Computed values

Calculations on AlB2-type lutetium diboride [P6/mmm] with revPBE+D3(BJ) yield a volume of 10.7 A^3/atom. In experiments on it, the volume is 11.26 Å³/atom (diffraction).

With r2SCAN meta-GGA, we obtain for NbTa₂C₃ [I4/mmm] a volume of 11.2 A^3/atom.

Calculations on Rb₂KUF₆ [P2₁/c] with r2SCAN meta-GGA yield a volume of 21.1 A^3/atom.

Calculations on Tl₃(OH)₂Cl [C2/m] with vdW-DF-cx yield a volume of 18.2 A^3/atom.

Calculations on Y₂Ru₃Al [P6₃/mmc] with DFT (PBEsol) yield a volume of 17.5 A^3/atom.

Calculations on WMoCGe [P3m1] with MACE-MPA-0 (machine-learned potential) yield a volume of 12.8 A^3/atom.

Calculations on AlB2-type yttrium diboride ((0001) biaxial strain, ε = -3.6%) with WC yield a volume of 11.2 A^3/atom. In the lab, unstrained YB2 (P6/mmm) shows a volume of 12.12 Å³/atom (diffraction).

Calculations on TlYSe₂ [I4/mcm] with PET-OMAD-S (machine-learned potential) yield a volume of 27.6 A^3/atom.

With r²SCAN+U, we obtain for inverse spinel NiFe2O4 [Imma] a volume of 10.4 A^3/atom.

With PET-MAD-S 1.6 (machine-learned potential), we obtain for indium(III) nitride (InN) (+2.4% axial strain in the [112̄0] direction) a volume of 15.7 A^3/atom. When unstrained InN (P63mc) is measured, the volume is 15.39 Å³/atom (diffraction).

With r²SCAN+rVV10, we obtain for In₇Ta₄F₂₄ [P1̄] (spin polarization neglected) a volume of 16.9 A^3/atom.

Calculations on ordered Ga₀.₅Al₀.₅N [P4/mmm] ((001) biaxial strain, ε = +2.4%) with PBEsol+D3 yield a volume of 9.1 A^3/atom.

With DFT (PBEsol), we obtain for Al₃BN₂P₂ [P4̄m2] (+0.8% axial strain in the [001] direction) a volume of 12.9 A^3/atom.

With SevenNet-l3i5 (machine-learned potential), we obtain for NiAs-type SnCu ((0001) biaxial strain, ε = -2.4%) a volume of 18.9 A^3/atom. Measurements on unstrained SnCu (P63/mmc) find a volume of 19.33 Å³/atom (diffraction).

With r2SCAN meta-GGA, we obtain for NbMnGe [P6̄2m] a volume of 15.4 A^3/atom. Experiment gives NbMnGe (P-62m) a volume of 14.94 Å³/atom (diffraction).

Calculations on bromine trichloride (BrCl₃) [R3̄] with r²SCAN+rVV10 yield a volume of 28.6 A^3/atom.

Calculations on Na₃BN₂ [P4₂/mnm] with r2SCAN meta-GGA yield a volume of 13.8 A^3/atom. Experimentally, Na3BN2 (P21/c) has a volume of 13.87 Å³/atom (diffraction).

With PET-MAD-S 1.6+D3(BJ) (machine-learned potential), we obtain for rubidium azide (RbN₃) [P4/mmm] (at 8 GPa) a volume of 15.3 A^3/atom.

Calculations on In₂Ga₄O₉ [C2/c] with r2SCAN meta-GGA yield a volume of 10.6 A^3/atom.

With r2SCAN meta-GGA, we obtain for Tm2S3 [P21/m] a volume of 22.1 A^3/atom. Experiment gives it a volume of 22.46 Å³/atom (diffraction).

With GFN1-xTB (tight binding), we obtain for Ga₄P₂AsSb [I4̄] a volume of 24.2 A^3/atom.

With r2SCAN meta-GGA, we obtain for NaSr₄ [P6₃/mmc] a volume of 53.9 A^3/atom.

Calculations on rhombohedral BaTiO3 [R3m] with WC yield a volume of 12.7 A^3/atom. In the lab, it shows a volume of 12.84 Å³/atom (diffraction).

Calculations on HfSc₃N₄ [Pm3̄m] with DFT (PBEsol) yield a volume of 11.2 A^3/atom.

With PBE+D3(BJ), we obtain for B2 MgAg [Pm3̄m] ((001) biaxial strain, ε = +1.5%) (remark: doubtful: the k-mesh, or the interpolation on it, may be too coarse) a volume of 17.6 A^3/atom. When unstrained MgAg (Pm-3m) is measured, the volume is 17.64 Å³/atom (diffraction).

With r²SCAN+U+rVV10, we obtain for CrTiO₃ [Cc] a volume of 10.2 A^3/atom.

With r2SCAN meta-GGA, we obtain for Ba₃Hf₂SnO₉ [P6₃/mmc] a volume of 14.9 A^3/atom.

Calculations on ordered Mg₀.₅Zn₀.₅O [P3m1] ((0001) biaxial strain, ε = +2%) with PET-OMat-S (machine-learned potential) yield a volume of 12.5 A^3/atom.

With DFT (PBEsol), we obtain for rock-salt magnesium sulphide [Fm3̄m] ((001) biaxial strain, ε = -1%) a volume of 17.1 A^3/atom. Measurements on unstrained MgS (Fm-3m) find a volume of 17.61 Å³/atom (diffraction).

Calculations on 2H-NbTe2 [P63/mmc] with r²SCAN+rVV10 yield a volume of 27.4 A^3/atom. In experiments on NbTe2 (C2/m), the volume is 26.20 Å³/atom (diffraction).

With r2SCAN meta-GGA, we obtain for Sr2MgZrO5 [Ima2] a volume of 14.8 A^3/atom.

With HSE06 hybrid DFT, we obtain for LiBaBi [P6₃/mmc] a volume of 33.3 A^3/atom.